Formula  Symmetry  System  measured  Functional  Average volume per atom [Å³/atom]
FeCo4  I4/m  -  -  DFT-r2SCAN  11.1
ordered Ge0.25Si0.75  I-42d  -1.5% [100] uniaxial strain  -  DFT-PBEsol  20.5
C16H20N2O6  P-1  -  volume 9.45 Å³/atom (293 K, diffraction)  r²SCAN+rVV10  8.8
Si7C  P-43m  -  -  DFT-r2SCAN  17.3